CdC2O2N8H4 (P-1, Z = 4, 153 K, diffraction) by measurement -> conventional cell volume 703.3 Å³
Ir (cubic, Fm-3m, 4 atoms per cell) by measurement -> conventional cell volume 56.57 Å³
C9H6NS (C2, Z = 4, 100 K, diffraction) by measurement -> conventional cell volume 749.5 Å³
Ba6Mn5O16 (Cmce, 108 atoms per cell, diffraction) by measurement -> conventional cell volume 1500 Å³
LiCoO2 (α-NaFeO2 type, R-3m, hexagonal axes, Z = 3) by measurement -> conventional cell volume 96.36 Å³
C24H20AsI (I-4, Z = 2, 294 K, diffraction) by measurement -> conventional cell volume 1020 Å³
HgIn2Te4 (defect chalcopyrite, I-4, Z = 2, 298 K) by measurement -> conventional cell volume 468.2 Å³
LaSiNO2 (P63/mcm, Z = 6, diffraction) by measurement -> conventional cell volume 441.9 Å³
Cs3GaAs2 (P21/c, Z = 8, diffraction) by measurement -> conventional cell volume 1935 Å³
BePd (cubic, Pm-3m, Z = 1) by measurement -> conventional cell volume 22.4 Å³
YCoGa5 (HoCoGa5-type tetragonal, P4/mmm, Z = 1, single crystal, 296 K, single-crystal X-ray diffraction) by measurement -> conventional cell volume 120.6 Å³
RbFe2S3 (Cmcm, 24 atoms per cell, powder) by measurement -> conventional cell volume 562.1 Å³
AlN (wurtzite, P63mc, Z = 2, bulk macrocrystals) by measurement -> conventional cell volume 41.72 Å³
SmMnSi (P4/nmm, Z = 2, polycrystal, powder X-ray diffraction) by measurement -> conventional cell volume 117.1 Å³
NaBr (rock-salt, Fm-3m, 8 atoms per cell, 298 K) by measurement -> conventional cell volume 212.8 Å³
KTbO2 (α-NaFeO2 type, R-3m, hexagonal axes, 12 atoms per cell, X-ray powder diffraction) by measurement -> conventional cell volume 196.3 Å³
Sr4PtO6 (K4CdCl6 type, R-3c, hexagonal axes, 66 atoms per cell, X-ray diffraction) by measurement -> conventional cell volume 977.7 Å³
NpSb (NaCl type, Fm-3m, 8 atoms per cell) by measurement -> conventional cell volume 244.6 Å³
MgIrSi (orthorhombic TiNiSi-type, Pnma, 12 atoms per cell, Pnma setting, powder XRD) by measurement -> conventional cell volume 183.9 Å³
BeK4P2 (R-3m, hexagonal axes, Z = 3) by measurement -> conventional cell volume 679.6 Å³
Na3SbS4 (I-43m, Z = 2, powder XRD) by measurement -> conventional cell volume 371.9 Å³
Nb3Sn (Pm-3n, Z = 2, powder X-ray diffraction) by measurement -> conventional cell volume 148.2 Å³
Ag5GeO4 (P21/c, 40 atoms per cell, diffraction) by measurement -> conventional cell volume 582.6 Å³
ScVO4 (I41/amd, 24 atoms per cell, diffraction) by measurement -> conventional cell volume 281.3 Å³